Computed values

DFT-r2SCAN run on cubic Zn4Zr [Fm-3m, #225] finished: optical dielectric constant (real part, 633 nm) = 2.6, ε_2 at 633 nm = 23
r²SCAN+rVV10 run on tetragonal Ca2Sb [I4/mmm, #139], temp. 600 K finished: a-axis κ_ph within one 100 nm crystallite = 1.7 W/(m K), b-axis lattice thermal conductivity of a single 100 nm grain = 1.7 W/(m K), c-axis κ_ph within one 100 nm crystallite = 1.1 W/(m K)
DFT-r2SCAN run on a-Hf0.8Er0.2O1.9 on top of GaN (remark: a learned potential made the glass) finished: mass density of the insulator = 8.963 g/cm³, high-frequency dielectric constant of the insulator = 4.051
DFT-PBEsol run on monoclinic Cl2Cs2F4Ti [C2/m, #12], (001) biaxial strain, ε = -0.8% finished: ε_s = 5.9
DFT-r2SCAN run on K2Sn2O3 [I213] finished: B/G = 1.40, speed of sound (longitudinal) = 3.54 km s⁻¹, shear sound velocity = 2.14 km s⁻¹, Debye sound velocity v_D = 2.37 km s⁻¹, Debye characteristic temperature = 256 K, minimum lattice thermal conductivity = 0.57 W/(m K)
rVV10 run on triclinic C20H10N4S2 [P-1, #2], under 3 GPa pressure finished: atomic volume = 9.7 Å3/atom
PET-MAD-S 1.6 (machine-learned potential) run on PtPd3P [C2/m] finished: atomic volume = 15.2 Å3/atom
DFT-r2SCAN run on trigonal La2RhZn6 [P-3m1, #164] finished: NN Zn–Zn separation = 2.60 angstrom, Rh–Zn nearest-neighbor distance = 2.61 angstrom, La–Zn nearest-neighbor distance = 3.09 angstrom
DFT-HSE06 run on cubic perovskite caesium cadmium bromide [Pm-3m, #221] finished: calculated E_g (direct) = 2.42 eV; vs lab value: CsCdBr3 (P63/mmc): optical gap 4.1 eV (experimental value quoted from earlier work)
DFT-r2SCAN run on Y2Ru4Ge3P [P4mm] finished: ratio of absorption cross-section to particle volume for a small sphere suspended in water at wavelengths of 400 to 700 nm = 16 μm²/μm³, ratio of absorption cross-section to particle volume for a small sphere suspended in water at wavelengths of 700 to 1350 nm = 8.0 μm²/μm³
DFT-r2SCAN run on La4Sn2Sb [I-42d] finished: atomic volume = 33.7 Å3/atom
r²SCAN+SOC run on Na3SbO3 [I-43m] finished: VB split-off energy = 0.021 eV, valence-band spin-splitting energy = 0.00 meV, SOC-induced conduction-band spin splitting = 0.00 meV